Calculated properties

With r2SCAN + spin-orbit coupling, we obtain for holes in the valence band of Sr₃MgPtO₆ [R3̄c, no. 167] (remark: The holes are so heavy that they may hop rather than move in bands, which the calculation assumes) a thermoelectric power at 600 K and a carrier density of 1e+18 cm⁻³ of 784 μV/K, a thermoelectric power at 600 K and a carrier density of 1e+19 cm⁻³ of 586 μV/K, a thermoelectric power at 600 K and a carrier density of 1e+20 cm⁻³ of 387 μV/K and a thermoelectric power at 600 K and a carrier density of 1e+21 cm⁻³ of 184 μV/K. With r2SCAN + spin-orbit coupling, we obtain for L10 CoPt a MAE/V of 4.21 MJ/m³, a magneto-crystalline anisotropy energy E_MCA of 0.70 meV per magnetic atom, a μ₀H_K of 9.9 T, a magnetic hardness parameter of 2.15, an upper limit of the energy product of 227 kJ/m³ and a net spin magnetization of 1.07 T. Measurements on it find a magnetic anisotropy constant of 4.9 MJ/m³ and a net moment of 1.2 μB/atom. Calculations on BaCa2MoN4 [Pmn21] with r²SCAN yield an electron density-of-states effective mass of 2.3 m_e, an effective density of states in the conduction band at room temperature of 8.8e+19 cm^-3, a splitting between the lowest and second-lowest conduction bands of 0.05 eV, an effective mass (holes) of 2.2 m_e, a valence band DOS mass of 4.0 m_e and a 300 K effective density of valence-band states NV of 2e+20 cm^-3. Calculations on CsSc₁₇Hf₅Se₂₄S₁₂ [P2/m, no. 10] with r2SCAN+rVV10 yield a modulus of elasticity in shear of 17 GPa and a Young's modulus of 43 GPa. Calculations on Mn₂Fe₄Ge₂C [Fmmm, no. 69] with r²SCAN yield a log-log slope of magnetic moment versus volume of 0.88 and a B of 138 GPa. With HSE06, we obtain for SnGeSi [C2/m, no. 12] (remark: doubtful: it includes the strain energy of another functional's geometry) a formation energy from the elements of 0.08 eV/atom. Calculations on V₁₂SnAs₃ [Fm3̄, no. 202] with PET-MAD-S 1.6 (machine-learned potential) yield a formation energy from the elements of -0.42 eV/atom. Calculations on InCrTeO₆ [P3̄1c, no. 163] with r2SCAN+U yield an energy above hull (E_hull) of 13 meV/atom, a mass density of 6.29 g/cm3 and a formation energy with SOC of -1.771 eV/atom. Calculations on Ca₂Ni₄GaP₃ [P4̄m2, no. 115] with r²SCAN yield a bulk resistivity times mean free path along the axis where the product is largest of 15.3 ×10⁻¹⁶ Ω m². With r²SCAN, we obtain for SrZnZr₂N₄ [Cmcm, no. 63] an rms atomic displacement of strontium per Cartesian direction at 0 K of 0.039 angstrom, an rms atomic displacement of zinc per Cartesian direction at 0 K of 0.037 angstrom, an rms atomic displacement of zirconium per Cartesian direction at 0 K of 0.036 angstrom and an rms atomic displacement of nitrogen per Cartesian direction at 0 K of 0.055 angstrom. With r²SCAN, we obtain for Mg₃Rh₃Sb [R3̄m, no. 166] a plasma energy of 3.23 eV, an rms band velocity at the Fermi level of 3.71 ×10⁵ m/s, a product of electrical resistivity ρ and carrier mean free path λ of 19.9 ×10⁻¹⁶ Ω m², a minimum plasma energy ħω_p of 3.22 eV, a maximum Drude plasma frequency of 3.23 eV and a best-axis ρλ of 18.1 ×10⁻¹⁶ Ω m². Calculations on Ti₂Au₆Al [P4₂/mnm, no. 136] with r²SCAN yield a bulk resistivity times mean free path along the axis where the product is largest of 22.1 ×10⁻¹⁶ Ω m². With HSE06, we obtain for YAgO₂ [R3̄m, no. 166] (wavelength: 193) a real part of the complex refractive index at 193 nm from HSE06 bands of 1.72 and a double refraction at 193 nm calculated from HSE06 hybrid-functional bands of 0.518. Calculations on the (100) surface of cubic antiperovskite Ca₃GeO (terminated by a half layer of Ca₂O, with CaGe beneath) with r²SCAN (remark: The ionisation energy lies outside the usual range, so it may be wrong) yield a scalar surface stress ½ Tr f (positive if tensile) of 0.7 N/m. Calculations on LiCrGeTe3 [P21/m] with r2SCAN+rVV10 yield an energy above hull (E_hull) of 39 meV/atom, an atomization energy per atom of 3.31 eV/atom, a mass density of 5.66 g/cm3 and a formation energy with SOC of -0.483 eV/atom. With r²SCAN, we obtain for Fr₃La(PO₄)₂ [P3̄m1, no. 164] a formation energy from the elements of -2.72 eV/atom. Calculations on Ni₂CuAuZn₄ [R3̄m, no. 166] with r²SCAN yield a bulk resistivity times mean free path along the axis where the product is largest of 10.5 ×10⁻¹⁶ Ω m². Calculations on electrons in the conduction band of cesium tetradecahydrononaborate (CsB₉H₁₄) [P1̄, no. 2] with r2SCAN + spin-orbit coupling yield a thermoelectric power at 900 K and a carrier density of 1e+18 cm⁻³ of -750 μV/K, a thermoelectric power at 900 K and a carrier density of 1e+19 cm⁻³ of -552 μV/K, a thermoelectric power at 900 K and a carrier density of 1e+20 cm⁻³ of -353 μV/K and a thermoelectric power at 900 K and a carrier density of 1e+21 cm⁻³ of -148 μV/K. Calculations on CaMnF6 [R-3] with Boltzmann equation in r2SCAN+U (remark: without scattering by spins) yield a κ_lat anisotropy (most conductive over least conductive direction) at room temperature calculated with r2SCAN+U of 1.44, a lattice thermal conductivity κl along the lowest-conductivity direction, calculated with r²SCAN+U at room temperature of 1.51 W/m·K and a κl,avg (300 K, phonon BTE, r2SCAN+U) of 1.74 W/m·K. Calculations on P2/c InNbO₄ (010) deposited on Pa3̄ MgTe₂ (100) with r2SCAN+rVV10 with HSE06 band edges yield a valence band offset of InNbO₄ with respect to MgTe₂ of -2.95 eV and a conduction band offset of InNbO₄ with respect to MgTe₂ of 0.179 eV. Calculations on Ca₂Ni₄GeSb₃ [P4̄m2, no. 115] with r²SCAN yield a mass density of 6.68 g/cm3. With r2SCAN+rVV10 with HSE06 band edges, we obtain for the Sc (0001)–fluorite-type CaF₂ (111) interface an electron injection barrier of 1.95 eV. Calculations on Sn2GeTeSe2 [Pnma] (temperature: 300) with Boltzmann equation in PET-MAD, on a structure that the potential relaxed and DFT didn't yield a coherence (tunnelling) conductivity normalised to total κL at room temperature (BTE, MLIP force constants) of 7.72 %, a 4-phonon scattering normalised by total scattering for heat-transporting modes at room temperature (phonon Boltzmann equation, MLFF) of 12.8 %, a MFP below which phonons contribute 50% of κ_lat at room temperature (ML potential, BTE) of 18.1 nm, a phonon thermal conductivity along a at room temperature from the BTE with MLIP force constants of 0.44 W/m·K, a MLIP-BTE κl ∥ b at room temperature of 3.67 W/m·K and a c-axis lattice thermal conductivity at room temperature from the Boltzmann transport equation with a machine-learned potential of 1.07 W/m·K. Calculations on N_O in Ga₄SiO₈ [C2/m, no. 12] (site 4i at 0.35 0 0.54, in the growth that favours it most) with r2SCAN with HSE06 band edges yield a formation energy in the 0 charge state with the Fermi level at the valence band maximum of 2.74 eV and a formation energy in the -1 charge state with the Fermi level at the valence band maximum of 4.43 eV. With r²SCAN, we obtain for Co₅NiGa₆ [Cmmm, no. 65] a plasma energy of 4.54 eV, an rms band velocity at the Fermi level of 6.20 ×10⁵ m/s, a product of electrical resistivity ρ and carrier mean free path λ of 15.5 ×10⁻¹⁶ Ω m², a minimum plasma energy ħω_p of 2.99 eV, a maximum Drude plasma frequency of 5.35 eV and a best-axis ρλ of 10.8 ×10⁻¹⁶ Ω m². With r²SCAN, we obtain for LaNi [Cmcm, no. 63] a Ni–Ni nearest-neighbor distance of 2.69 angstrom and a La–Ni nearest-neighbor distance of 2.96 angstrom. Calculations on Ca5TiSn4(BO3)10 [P-1] with r²SCAN yield an elastic tensor component C45 of -4.1 GPa, an elastic tensor component C46 of -8.2 GPa and an elastic tensor component C56 of 7.0 GPa. With SevenNet-0 (machine-learned potential), we obtain for NbMo₂AlC₂ [P6₃/mmc, no. 194] a lowest q = 0 optical phonon frequency ν_opt (minus sign if imaginary) of 37.13 1/cm. With r2SCAN+rVV10, we obtain for Rb₂Ag₂PdCl₆ [C2/m, no. 12] a number of 3p electrons per chlorine atom in filled states of 5.5 and a barycentre of the filled part of the Cl 3p band referenced to the valence band edge Ev of -2.41 eV. Calculations on Cs3RhBr6 [C2/m] with r2SCAN+rVV10 yield an energy above hull (E_hull) of 61 meV/atom, an atomization energy per atom of 3.14 eV/atom and a mass density of 4.33 g/cm3. Calculations on the (103) surface of MoBe2 [I4/mmm] with r²SCAN yield an electron work function of 4.97 eV. Calculations on P63/mmc Tc(0001) on P63/mmc Re(0001) with r2SCAN+rVV10 yield a separation work of 5.96 J m⁻², a d_min (film–substrate) of 2.75 angstrom and a CPD of -0.366 eV.